First-principles data

r²SCAN run on CaCu₃Ni₂W₂O₁₂ (Pn3̄, cubic) finished: B_0 = 191 GPa
r2SCAN+U run on ZnFeScO₄ (P4₁22, tetragonal) finished: site magnetic moment (max.) = 4.01 μB, magnetisation μ_0M = 0.00 T, energy advantage of parallel spin alignment over the best alternative arrangement = -5.9 meV per magnetic atom
r2SCAN+rVV10 run on In2HfS3 (P21/m) finished: average In Bader charge = 0.65 e, average Hf Bader charge = 2.22 e, average S Bader charge = -1.17 e
HSE06 with spin–orbit coupling run on Na₃BeAlSi₂O₈ (P2₁2₁2, orthorhombic), hole transport finished: thermopower at 600 K for a doping level of 1e+18 cm⁻³ = 820 uV/K, thermopower at 600 K for a doping level of 1e+19 cm⁻³ = 622 uV/K, thermopower at 600 K for a doping level of 1e+20 cm⁻³ = 423 uV/K, thermopower at 600 K for a doping level of 1e+21 cm⁻³ = 220 uV/K
r2SCAN+rVV10 with HSE06 band edges run on Ag₂GaAlSe₄ (I4̄, tetragonal), aluminum-on-gallium antisite, at the chemical potential limit most favorable to the defect finished: formation energy (E_F = E_g/2) = -0.02 eV
r²SCAN run on ZrTa₅Pt₂ (P4̄m2, tetragonal), lattice fixed to that of TiTa₅Pt₂ finished: average nearest-neighbour interatomic distance = 2.637 angstrom, average nearest-neighbor distance at the 14-coordinate Zr site = 2.992 angstrom
r²SCAN run on Pt₂PdSb (P4/mmm, tetragonal) finished: unscreened plasma frequency = 4.46 eV, RMS Fermi velocity = 3.55 ×10⁵ m/s, ρ_0λ product = 11.1 ×10⁻¹⁶ Ω m², ω_p,min = 3.98 eV, largest principal plasma frequency = 5.28 eV, product of bulk resistivity and mean free path (ρ_0λ) along the optimal axis = 7.73 ×10⁻¹⁶ Ω m²
r²SCAN run on TaPd₁₄Cu (P4/mmm, tetragonal) finished: reflectivity (450 nm) = 61 %, reflectivity (550 nm) = 64 %, reflectivity (633 nm) = 67 %, reflectivity (650 nm) = 67 %
HSE run on CuInHfS₄ (Imma, orthorhombic), hafnium monovacancy (remark: further charges may be stable) finished: E(0/2+) - E_VBM = 0.37 eV, E_CBM - E(0/2+) = 0.92 eV, E(2−/0) - E_VBM = 0.89 eV, E_CBM - E(2−/0) = 0.41 eV, E(4−/2−) - E_VBM = 0.92 eV, E_CBM - E(4−/2−) = 0.37 eV
r2SCAN with HSE06 band edges run on HfO₂ with a Mg₃Au overlayer (remark: a learned potential made the glass; doubtful) finished: p-SBH = 4.51 eV
r2SCAN with spin–orbit coupling run on CaMg₂SbAs (P3m1, trigonal), hole transport (remark: The undoped crystal's own electrons and holes change the coefficient by 10 μV/K or more up to 10¹⁸ per cm³ at 900 K, and the second set's often at heavier doping and lower temperature too. Those values hang on the gap, and on giving electrons and holes the same relaxation time. r2SCAN usually makes a gap too narrow. HSE06 gives these bands a gap of 1.36 eV) finished: thermopower at 900 K for a doping level of 1e+18 cm⁻³ = 591 uV/K, thermopower at 900 K for a doping level of 1e+19 cm⁻³ = 404 uV/K, thermopower at 900 K for a doping level of 1e+20 cm⁻³ = 219 uV/K, thermopower at 900 K for a doping level of 1e+21 cm⁻³ = 84 uV/K
r2SCAN shifted to the HSE06 gap run on BST50 (P4/mmm, tetragonal) finished: absorption threshold for vertical transitions at α = 1 μm⁻¹ = 3.56 eV, theoretical E_onset − E_g = 0.28 eV, absorption threshold for vertical transitions at α = 10 μm⁻¹ = 3.94 eV, linear absorption coefficient (direct transitions, 589 nm) = 0.00 per μm, limiting efficiency of a 0.5-micrometre-thick solar cell based on the direct absorption spectrum = 1.0 %
r²SCAN run on CoPt(0 4 1) (Cmcm, orthorhombic) finished: E_surf = 1.92 J/m²
r2SCAN with spin–orbit coupling run on Tl₂AlF₅ (Cmcm, orthorhombic), hole transport finished: peak τ-scaled power factor σS²/τ at 300 K = 5.9 ×10¹⁰ W/(m K² s), peak τ-scaled power factor σS²/τ at 600 K = 15 ×10¹⁰ W/(m K² s), peak τ-scaled power factor σS²/τ at 900 K = 25 ×10¹⁰ W/(m K² s)
r²SCAN run on La₉Al₃O₂ (P3̄m1, trigonal) finished: minimum lanthanum–oxygen bond distance d_min = 2.50 angstrom, minimum lanthanum–aluminum bond distance d_min = 3.56 angstrom
r²SCAN run on V₃Fe₄Zn (R3̄m, rhombohedral) finished: optical absorption per unit volume of a small spherical particle in water between 400 and 700 nm = 11 μm²/μm³, optical absorption per unit volume of a small spherical particle in water between 700 and 1350 nm = 4.9 μm²/μm³
rVV10 run on GaAsSe₄ (P4̄2c, tetragonal) finished: average electron effective mass = 0.66 m0
PET-MAD-S 1.6+D3(BJ) (machine-learned potential) run on stannite Cu2CdSnSe4 (I-42m) finished: atomic volume = 24.1 A^3/atom; vs lab value: volume = 24.26 Å³/atom (diffraction)
r²SCAN run on KBe2(BO3)F2 (R-3c) finished: energy offset between the first and second valence bands = 0.00 eV
r2SCAN+rVV10 with HSE06 band edges run on Pb(111) on AlF3(01−12) (rhombohedral trifluoride structure) finished: n-SBH = 1.42 eV
r2SCAN+rVV10 with HSE06 band edges run on cubic antiperovskite Sr₃BiN (110) with a trigonal Sb₂Te (0001) overlayer (remark: this method failed a lab check: a barrier's change between two metals on one substrate) finished: n-SBH = 0.887 eV
r²SCAN run on Li₅PuO₅ (C2/m, monoclinic) finished: Pu spin moment magnitude (with SOC) = 2.50 μB
r²SCAN run on barium neodymium niobate (C2/m, monoclinic) (remark: without LO-TO splitting) finished: ω_max(Γ) = 778 cm⁻¹
r²SCAN run on Ca₈PtN₄ (F4̄3m, cubic) finished: high-frequency dielectric constant = 12.2, ε_ion = 7.06, optical refractive index = 3.49, optical birefringence = 0.000, sub-bandgap reflectance = 0.307, high-frequency polarizability α_∞ = 55.2 Å³ per formula unit
r²SCAN run on strontium orthoborate (C2/m, monoclinic) finished: shear elastic modulus = 33.2 GPa, Young's modulus = 88.5 GPa, Poisson's ratio = 0.33, crystal density = 4.31 g cm⁻³, incompressibility K = 86.6 GPa, universal anisotropic index = 3.6
PBEsol+U run on Sr₂Ag₂NiO₂Se₂ (I4/mmm, tetragonal) finished: magnetic moment = 0.22 μB per atom
r2SCAN with HSE06 band edges run on Ca2BiO2(AsO4) (Cmc21), O vacancy, site 8b at 0.15 0.5 0.75 (remark: further charges may be stable) finished: E(0/2+) - E_VBM = 2.37 eV, E_CBM - E(0/2+) = 2.16 eV
r²SCAN run on Mg₂NiIn (P6₃/mmc, hexagonal) finished: enthalpy of formation = -0.17 eV per atom
r2SCAN with spin–orbit coupling run on MgZn₇O₈ (P3m1, trigonal) finished: intrinsic thermopower at 900 K with a scattering rate proportional to the density of states = -832 uV/K
r2SCAN+rVV10 run on MgCdSe₂ (P3m1, trigonal), T = 300 K finished: 100 × F_cubic/F_harmonic at classical thermal displacements = 24, Γ_4ph as a percentage of Γ_total for heat-carrying phonons = 22, coherence contribution to lattice thermal conductivity in percent = 1
r2SCAN+rVV10 with dielectric-dependent hybrid r2SCAN band edges run on cubic Si (110)/tetragonal CuAlSe₂ (110) stack (remark: not checked against measurements) finished: valence band offset of the film with respect to the substrate = 0.73 eV, conduction band offset of the film with respect to the substrate = -0.72 eV
r2SCAN+U run on CaV₂O₄ (Fddd, orthorhombic) finished: atomic volume = 12.0 A^3/atom; vs lab value: CaV2O4 (Pnma): volume = 10.54 Å³/atom (diffraction)